DFT results

formula	symmetry	functional	volume [A^3/atom]	observed
ε-Cu3Sn	Pmmn	PET-OMAD-S (machine-learned potential)	13.8	volume = 14.05 Å³/atom (diffraction)
cubic SrLaCdIn	F-43m	r2SCAN-L	31.9	-
cubic MoZn7	Fm-3m	revTPSS	14.0	-
monoclinic V2NiCu	P21/m	DFT (r2SCAN)	12.1	-